Simulation summary

[r2SCAN meta-GGA] Ir5CrSc2B2 (P4/mbm): average net Bader charge per Sc atom = 1.69 e, average net Bader charge per Cr atom = 1.02 e, average net Bader charge per Ir atom = -0.91 e, average net Bader charge per B atom = 0.07 e
[r2SCAN meta-GGA] AlGaAg2S4 (I-4) (remark: signs depend on the cell's orientation): second harmonic generation (SHG) coefficient d14 = 8.79 pm/V, second harmonic generation (SHG) coefficient d31 = -4.61 pm/V
[r2SCAN meta-GGA] Hf2AuGa2 (P4/mbm): volume-normalized absorption cross section of a small nanosphere in water (400–700 nm) = 11 μm²/μm³, volume-normalized absorption cross section of a small nanosphere in water (700–1350 nm) = 4.7 μm²/μm³
[PBEsol+DMFT] RuCaSrBaO6 (I-4): largest local d moment surviving at long times in the paramagnet = 1.406 μ_B, largest instantaneous d-shell magnetic moment = 2.088 μ_B, quasiparticle mass renormalisation = 2.212
[r2SCAN+rVV10] CdAl3Sb5 (I41/a): formation energy from the elements = -0.15 eV per atom
[r2SCAN meta-GGA] Rh3TiHf4 (Pmmm): Hf 5d orbital occupancy per atom = 2.9, centroid of the occupied Hf 5d PDOS (EF = 0) = -2.78 eV, Ti 3d orbital occupancy per atom = 3.0, centroid of the occupied Ti 3d PDOS (EF = 0) = -1.39 eV, Rh 4d orbital occupancy per atom = 8.3, centroid of the occupied Rh 4d PDOS (EF = 0) = -3.44 eV
[r2SCAN meta-GGA] Cs3GeF7 (P4/mbm): electron Fröhlich coupling constant = 6.04, hole Fröhlich coupling constant = 19.4, mean polar LO phonon energy = 25 meV
[r2SCAN meta-GGA] Al3AuTi2 (P63/mmc): DOS(EF) = 0.61 per eV per atom
[r2SCAN+U] VO2 (Pnma): average net Bader charge per V atom = 2.18 e, average net Bader charge per O atom = -1.09 e
[r2SCAN with spin–orbit coupling] Ga4CdSb4S (R3m) (remark: The undoped crystal's own electrons and holes change the coefficient by 10 μV/K or more up to 10¹⁸ per cm³ at 600 K and up to 10¹⁹ at 900 K, and the second set's often at heavier doping and lower temperature too. Those values, of which some even have their sign reversed, hang on the gap, and on giving electrons and holes the same relaxation time. r2SCAN usually makes a gap too narrow. HSE06 gives these bands a gap of 0.55 eV): S_undoped(300 K) = -142 uV/K, S_undoped(600 K) = -94 uV/K, S_undoped(900 K) = -96 uV/K
[r2SCAN+rVV10] K3LaAc2Te6 (C2/m): Ac 5f orbital occupancy per atom = 0.4, centre of gravity of the occupied Ac 5f states with respect to the top of the valence band = -1.74 eV, Te 5s orbital occupancy per atom = 1.7, centre of gravity of the occupied Te 5s states with respect to the top of the valence band = -9.48 eV, Te 5p orbital occupancy per atom = 4.8, centre of gravity of the occupied Te 5p states with respect to the top of the valence band = -1.10 eV
[r2SCAN+rVV10 with HSE06 band edges] cubic ZnSe2(110)/cubic AlSb(110) heterojunction, coincidence cell 2: valence band discontinuity ΔEv (positive if higher in the film) = -0.533 eV, conduction band discontinuity ΔEc (positive if higher in the film) = -0.435 eV
[mBEEF] LiYTe2 (I41/amd): me* = 0.37 m₀
[r2SCAN meta-GGA] BiCo6La12 (Im-3): DOS(EF) = 0.63 per eV per atom
[r2SCAN+rVV10 with HSE06 band edges] cubic TiN(100) contact on cubic ScF3(100) (remark: this method failed a lab check: a barrier's change between two metals on one substrate): n-type SBH = 1.05 eV, p-type SBH = 7.75 eV
[r2SCAN+U] LaMoO3 (Pnma): modulus of rigidity (G) = 68.8 GPa, Young's modulus of elasticity = 183 GPa
[HSE06 hybrid DFT] 6H-perovskite Ru2HoBa3O9: high-frequency dielectric constant ε∞ = 5.60, refractive index = 2.37, Δn = 0.513, below-bandgap Fresnel reflectance = 0.165, electronic contribution to the polarizability = 31.5 Å³ per formula unit
[r2SCAN with spin–orbit coupling] BaS3 (P-421m): S (undoped, τ ∝ 1/DOS, 900 K) = -793 uV/K
[HSE06 hybrid DFT] K6BrF5 (C2/m): calculated direct band gap = 6.54 eV, calculated SOC-corrected band gap = 6.43 eV, calculated spin-orbit-corrected direct band-gap energy = 6.43 eV
[r2SCAN meta-GGA] ScLuO2 (R-3m): plasmonic quality factor −ε1/ε2 at 633 nm = 0.35, solar absorptance of an opaque sample = 59 %, spectral width of the hyperbolic regime = 0.82 eV, average interband ε₂ between 800 and 2500 nm = 13
[r2SCAN meta-GGA] SrGe2P2 (P42mc): in-plane (ab) electron effective mass = 0.31 m₀, effective electron mass in the c direction = 1.3 m₀
[r2SCAN meta-GGA] InCuGeSe4 (I-4), (100) facet: surface formation energy = 0.41 J m⁻²
[GGA-PBEsol] Zn5MgSe6 (P3m1): me* = 0.10 m₀
[r2SCAN+U] ZrO2 (Pbcn): calculated direct band gap = 4.85 eV [measured: ZrO2 (monoclinic, P21/c): smallest direct gap 5.3 eV (electron energy loss spectroscopy)]